* Sr2Mg2SiGe [No. 26]: MACE-MPA-0 (machine-learned potential) atomic volume 25.7 Å³ per atom
* D022 TaPd3 [No. 139]: r2SCAN meta-GGA atomic volume 15.2 Å³ per atom; vs expt.: volume 15.01 Å³/atom (diffraction)
* Y2ScH3O3 [Imm2]: r2SCAN meta-GGA atomic volume 11.4 Å³ per atom
* Ba5Hg [No. 12]: PET-OMat-S (machine-learned potential) atomic volume 54.8 Å³ per atom
* NaTe [No. 55]: SG4 atomic volume 27.5 Å³ per atom
* Sc2Co3In [No. 194]: DFT (PBEsol) atomic volume 15.0 Å³ per atom
* tetragonal scheelite BiVO4 [No. 88]: SG4 atomic volume 12.6 Å³ per atom; vs expt.: BiVO4 (Pbcn): volume 13.44 Å³/atom (diffraction)
* Sr8SnBi5 [No. 82]: r2SCAN+rVV10 atomic volume 37.0 Å³ per atom
* HgGeSe [Pmn21]: r2SCAN+rVV10 atomic volume 26.3 Å³ per atom
* NbV4Cr5 [No. 123]: r2SCAN meta-GGA atomic volume 13.3 Å³ per atom
* Ru2MnIn [No. 225]: r2SCAN meta-GGA atomic volume 14.9 Å³ per atom
* La4N3F [No. 65]: r2SCAN meta-GGA atomic volume 18.3 Å³ per atom
* α-NaCuPO4: r2SCAN+U atomic volume 11.9 Å³ per atom; vs expt.: NaCuPO4 (P21/c): volume 10.92 Å³/atom (297 K, diffraction)
* AlSnTaO6 [P-31c]: r2SCAN meta-GGA atomic volume 10.7 Å³ per atom
* Cu8In7RhSe8S8 [No. 5]: r2SCANh atomic volume 22.3 Å³ per atom
* MgHg3Te4 [No. 215]: r2SCAN+D4 atomic volume 34.6 Å³ per atom
* CuMg4V2O10 [No. 12]: HSE06 hybrid DFT atomic volume 10.5 Å³ per atom
* ZnY3N [No. 47]: HSE12s atomic volume 22.0 Å³ per atom
* MgHg2WN4 [I-42m]: r2SCAN meta-GGA atomic volume 15.0 Å³ per atom
* Ba3Ti2O7 [No. 42], under an applied pressure of 7.5 GPa: r2SCAN meta-GGA atomic volume 13.6 Å³ per atom
* CaAg4Sb [No. 216]: HSE06 hybrid DFT atomic volume 21.4 Å³ per atom
* MnVTe3 [No. 163]: r2SCAN meta-GGA atomic volume 26.2 Å³ per atom
* Sc5Mg4Zn [No. 123]: r2SCAN meta-GGA atomic volume 22.3 Å³ per atom
* CsTbTe4 [No. 125]: r2SCAN meta-GGA atomic volume 37.8 Å³ per atom